DFT results

RuCoAg2Al6 (P3m1) (under biaxial strain of -1.2% in the (10-10) plane) was studied in HSE06, where its calculated band gap equals 0.00 eV.
Within HSE06, Cu2HgGeTe2Se2 (Fmm2) is found to have a calculated band gap of 0.25 eV.
LiKSTe4 (I-4) was studied in HSE06, where its calculated band gap equals 0.75 eV.
Within r2SCAN, LaB3C3 (Cmme) is found to have a calculated band gap of 0.00 eV.
Within HSE06, Al2BP3 (P3m1) (-0.5% biaxial strain in the (0001) plane) is found to have a calculated band gap of 1.74 eV.
Hf2N (P4_2/mnm) was studied in r2SCAN, where its calculated band gap equals 0.00 eV.
Within HISS, In3Ga2As3Sb2 (Imm2) is found to have a calculated band gap of 0.47 eV.
Within HSE06+D3, orthorhombic K3SbS4 is found to have a calculated band gap of 3.51 eV.
Within GW (G0W0@r2SCAN), CaAs2O6 (P-31m) (start: r²SCAN) is found to have a calculated band gap of 6.82 eV.
CaV4O6 (P21/m) was studied in r2SCAN+U, where its calculated band gap equals 0.11 eV.
TiSi5C6 (P3m1) was studied in HSE06, where its calculated band gap equals 1.67 eV.
CuAgC4N6 (C2/m) ((1+1) SL) was studied in M11, where its calculated band gap equals 8.89 eV.
Th3P4-type La3Se4 was studied in r2SCAN+rVV10, where its calculated band gap equals 0.00 eV. Measurements on La3Se4 (I-43d) find a band gap of 0 eV (a metal, no gap).
Within HSE06, RbCu3F6 (C2) is found to have a calculated band gap of 0.00 eV.
NaAgTiF6 (P312) was studied in LDA, where its calculated band gap equals 2.20 eV.
Within HSE06, a substitutionally disordered alloy of Ni2Si0.875Ge0.125O4 (Fd-3m) is found to have a calculated band gap of 4.91 eV.
Within HSE06, Ca3PIBr2 (P4/mmm) (lattice parameters set to Ca3AsIBr2 values) is found to have a calculated band gap of 2.34 eV.
Within HISS, the (11-20) surface of InMnGaF6 (P312) (10.9 Å film) is found to have a calculated band gap of 5.13 eV.
The (001) facet of Rh2MoO6 (P4_2/mnm) (film thickness 18.0 Å) was studied in HSE06 (remark: doubtful), where its calculated band gap equals 0.62 eV.
Within HSE06+D3, orthorhombic YF3 (Pnma) is found to have a calculated band gap of 10.33 eV.
Within HSE06, NaInSi2P4 (I-4) is found to have a calculated band gap of 1.70 eV.
SrB4Se7 (Pmn2_1) was studied in HSE06, where its calculated band gap equals 3.16 eV.
Within r2SCAN+rVV10, RbTlSiTeSe2 (C2/m) is found to have a calculated band gap of 1.35 eV.
Within HSE06, BaHgSiS4 (Ama2) is found to have a calculated band gap of 3.19 eV.